First-principles data

## Al1 Ca2 O5 Sm1 in No. 99
PET-OMat, quasi-harmonic to first order, at constant pressure (on a structure that the potential relaxed and DFT didn't) results
heat capacity at constant pressure at 300 K by a learned potential: 185.4 J/(mol K)

## TlBiS2 (thallium bismuth sulfide) in No. 166, at 6 GPa
PET-OMAD-S (machine-learned potential) results
lowest optical phonon frequency at Γ (imaginary shown as negative): 59.00 cm^-1
linear CTE α_avg (300 K): 13.10 10⁻⁶/K
Grüneisen γ(300 K): 1.700
isobaric heat capacity at 300 K: 97.16 J/(mol K)
entropy S at T = 298.15 K: 163.84 J/(mol K)

## Al1 Ga1 In2 N4 in No. 111
PET-OMAD-S (machine-learned potential) results
lowest optical phonon frequency at Γ (imaginary shown as negative): 129.3 cm^-1
linear CTE α_avg (300 K): 3.334 10⁻⁶/K
Grüneisen γ(300 K): 0.681
isobaric heat capacity at 300 K: 146.56 J/(mol K)
entropy S at T = 298.15 K: 148.00 J/(mol K)

## bcc niobium (Nb)
PBE results
linear CTE α_avg (300 K): 7.694 10⁻⁶/K
Grüneisen γ(300 K): 1.704
isobaric heat capacity at 300 K: 25.23 J/(mol K)
entropy S at T = 298.15 K: 36.40 J/(mol K)
experiment: linear thermal expansion coefficient 7.3 10⁻⁶/K (298 K, CRC Handbook value), Grüneisen parameter 1.59 (bcc), heat capacity 24.6 J/(mol K) (298.15 K, evaluated compilation), standard entropy 36.4 J/(mol K) (bcc, 298.15 K)

## Ba1 Rb2 Te2 in No. 164, element: Ba
PET-MAD, harmonic (on a structure that the potential relaxed and DFT didn't) results
upper edge divided by lower edge of the lowest-frequency gap in the phonon spectrum computed with a machine-learning force field (1 without a gap): 1
zero-point vibrational energy (ZPVE) from a machine-learning interatomic potential: 13.5 meV per atom
MLIP vibrational entropy S_vib at 298 K: 265.5 J/(mol K)
harmonic phonon heat capacity at 298 K calculated with a machine-learned potential: 123.5 J/(mol K)
average vibrational frequency of Ba from a machine-learning potential: 66 cm^-1
rms displacement of Ba along one axis at 298 K from a machine-learned potential: 0.139 Å

## GaMoO4 in C2/m
a learned potential, harmonic, on a structure that the potential relaxed and DFT didn't results
upper edge divided by lower edge of the lowest-frequency gap in the phonon spectrum computed with a machine-learning force field (1 without a gap): 1
zero-point vibrational energy (ZPVE) from a machine-learning interatomic potential: 75.8 meV per atom
MLIP vibrational entropy S_vib at 298 K: 95.4 J/(mol K)

## Co2ZrSi2 in I4/mmm, at 20 GPa
PBEsol results
lowest optical phonon frequency at Γ (imaginary shown as negative): 208.0 cm^-1
linear CTE α_avg (300 K): 4.854 10⁻⁶/K
Grüneisen γ(300 K): 1.463
isobaric heat capacity at 300 K: 103.40 J/(mol K)
entropy S at T = 298.15 K: 100.00 J/(mol K)

## Cd1 Cs1 P1 in No. 187
r2SCAN, harmonic, at constant volume results
isochoric heat capacity at 298 K from r2SCAN harmonic lattice dynamics: 71.7 J/(mol K)